DFT results

Task: estimate the AM05 result for ZnMg$_5$Te$_2$SSe$_3$ (P1).
Answer: mixing energy relative to Mg$_5$ZnS$_3$Se$_3$ and Mg$_5$ZnTe$_3$Se$_3$ in the R3 structure -0.157 meV per atom

Task: estimate the r2SCAN result for Ca3MgIn (Cmcm).
Answer: zz component of the Mg electric-field-gradient tensor in its principal axis system -0.33 ×10²¹ V/m², EFG asymmetry (Mg) 0.02, absolute value of the nuclear quadrupole coupling constant of magnesium 1.57 MHz, highest nuclear quadrupole resonance frequency of magnesium 0.471 MHz, zz component of the In electric-field-gradient tensor in its principal axis system 2.19 ×10²¹ V/m² and EFG asymmetry (In) 0.04

Q: What does HSE06 give for FeLiKBr$_4$ (I$\bar{4}$)?
A: The calculated band gap is 3.72 eV.

Q: What does r2SCAN give for Ru$_2$Nb$_3$Ta (Cmmm)?
A: The first-neighbor distance r(Nb–Ru) is 2.73 angstrom and the first-neighbor distance r(Ta–Nb) is 2.77 angstrom.

Q: What does PBEsol give for Al$_2$Ag$_2$Sr (I4/mmm) (remark: without LO-TO splitting)?
A: The highest Γ-point phonon frequency is 251 cm-1.

Q: What does r2SCAN give for rock-salt InAs (Fm$\bar{3}$m)?
A: The avg. Bader vol. (In) is 19.4 Å3 and the avg. Bader vol. (As) is 26.5 Å3.

Q: What does r2SCAN give for ReRb$_3$Br$_2$F$_6$ (C2/m)?
A: The energy above the convex hull is 72 meV per atom, the energy of cohesion is 3.84 eV atom⁻¹, the crystal density is 3.42 g/cc and the formation enthalpy with spin-orbit coupling is -2.363 eV atom⁻¹.

Task: estimate the r2SCAN result for Mg$_4$Y$_3$S$_8$ (C2/m).
Answer: formation energy per atom -1.94 eV atom⁻¹

Task: estimate the DD-RSH-CAM result for interstitial Ru in rhombohedral YOF (R-3m) (remark: further charges may be stable).
Answer: ε(+/0) − E$_v$ 5.89 eV and E$_c$ − ε(+/0) 2.64 eV

Task: estimate the r2SCAN result for the A15 Mo (001) surface (8.1 Å thick) (remark: doubtful).
Answer: DOS within ~0.2 eV of E$_F$ 0.836 states/eV per atom

Q: What does r2SCAN give for Zn$_3$S$_2$Se (Pmn2$_1$)?
A: The softest optical mode frequency at q = 0 (negative if unstable) is 53.80 cm-1, the isotropic average of the lattice thermal conductivity tensor at 300 K is 15.79 W m-1 K-1 and the average lattice thermal conductivity of the isotopically pure crystal at 300 K is 16.51 W m-1 K-1.

Task: estimate the r2SCAN result for K2LiCuF6 (Fm-3m).
Answer: formation energy per atom -2.63 eV atom⁻¹

Task: estimate the PBEsol result for U$_2$SOTe$_2$ (P$\bar{4}$m2) ((1+1) SL).
Answer: total magnetic moment per atom 0.66 Bohr magnetons per atom

Q: What does r2SCAN give for SrSiN2 (P21/c)?
A: The rms atomic displacement of strontium per Cartesian direction at 0 K is 0.042 angstrom, the rms atomic displacement of silicon per Cartesian direction at 0 K is 0.041 angstrom and the rms atomic displacement of nitrogen per Cartesian direction at 0 K is 0.057 angstrom.

Q: What does PET-OMat-S (machine-learned potential) give for Na2TlAsSe4 (I-42m)?
A: The formation energy per atom is -0.54 eV atom⁻¹.

Task: estimate the r2SCAN result for Pt$_7$MgSb$_2$ (I4/mmm).
Answer: absorption cross section per unit volume of a small sphere in water from 400 to 700 nm 14 μm²/μm³ and absorption cross section per unit volume of a small sphere in water from 700 to 1350 nm 4.3 μm²/μm³

Task: estimate the MS-PBEl result for AuScGe (P6$_3$mc) (uniaxial strain ε = -1% along [11$\bar{2}$0]).
Answer: DOS within ~0.2 eV of E$_F$ 0.324 states/eV per atom

Task: estimate the r2SCAN result for Re$_2$Hf$_3$Li (P$\bar{3}$m1).
Answer: atomic volume 17.4 A^3/atom

Task: estimate the HSE06 result for ZnScLa$_2$ (P4mm) (remark: doubtful: it relaxed to a cell whose proportions differ from the given one's by over 8%).
Answer: softest optical mode frequency at q = 0 (negative if unstable) 66.86 cm-1

Q: What does r2SCAN give for GaRaH$_5$ (P2$_1$)?
A: The energy above the convex hull is 0.0 meV per atom, the energy of cohesion is 2.59 eV atom⁻¹, the crystal density is 4.78 g/cc and the formation enthalpy with spin-orbit coupling is -0.307 eV atom⁻¹.

Task: estimate the r2SCAN result for ScBi$_3$O$_6$ (R$\bar{3}$).
Answer: peak center of the strongest Raman line 99 cm-1, area percentage of the strongest Raman peak 35, scattering efficiency of the strongest Raman line 1200 ×10⁻⁹ per cm per sr, combined scattering efficiency of all Raman-active modes 3500 ×10⁻⁹ per cm per sr and mean optical dielectric constant 5.44

Task: estimate the r2SCAN result for ZrOsP (Pnma).
Answer: Im ε$_{inter}$ at ħω = 3 eV 18 and Im ε$_{inter}$ at ħω = 5 eV 13

Task: estimate the HSE06 result for PbBiSe2Br (Pnma).
Answer: energy relative to competing phases 21 meV per atom

Q: What does PBEsol ΔSCF, scaled to measurement give for Ca2Al2SiO7 (P21)?
A: The estimated E$_{abs}$ (Ce³⁺, lowest 4f→5d) is 3.37 eV.

Q: What does r2SCAN give for the Y$_2$GeP (111) surface (C2/m)?
A: The surface energy γ is 0.78 J/m2.

Q: What does r2SCAN with HSE06 band edges give for a Mo antisite on the Mg site in Mo$_3$Mg$_2$O$_8$ (P6$_3$mc) (on the 2b lattice site, (x, y, z) = (1/3, 2/3, 0.44)) (remark: further charges may be stable)?
A: The emission bandwidth at 300 K for electron capture by a center of charge +2 is 0.36 eV.

Task: estimate the HSE06 result for Pb$_2$ZrCGe$_2$ (I$\bar{4}$m2).
Answer: formation energy per atom 0.80 eV atom⁻¹

Task: estimate the r2SCAN result for CaZn3Au4 (P4/mmm).
Answer: DOS within ~0.2 eV of E$_F$ 0.294 states/eV per atom

Q: What does r2SCAN+rVV10 give for the (1110) surface of Hg2Cd3SeS4 (I-4m2) (ending in Hg2Cd3SeS4 over Hg2Cd3SeS4)?
A: The Δz of surface S (positive away from the slab center) is 0.14 angstrom, the Δz of surface Hg (positive away from the slab center) is -0.49 angstrom, the Δz of surface Cd (positive away from the slab center) is -0.52 angstrom and the Δz of surface Se (positive away from the slab center) is 0.31 angstrom.

Task: estimate the HISS result for the (110) surface of Heusler YCu2In (Fm-3m) (4.6 Å film) (remark: doubtful).
Answer: DOS within ~0.2 eV of E$_F$ 0.428 states/eV per atom

Q: What does r2SCAN give for Sc$_6$CoSe$_5$ (C2/m)?
A: The Co 3d orbital occupancy per atom is 7.9, the Co 3d-band center vs. E$_F$ (occupied states) is -1.98 eV, the Sc 3d orbital occupancy per atom is 1.9, the Sc 3d-band center vs. E$_F$ (occupied states) is -2.60 eV, the Se 4p orbital occupancy per atom is 4.8 and the Se 4p-band center vs. E$_F$ (occupied states) is -4.48 eV.

Task: estimate the r2SCAN result for PdNi$_{14}$Co (Amm2).
Answer: formation energy per atom 0.04 eV atom⁻¹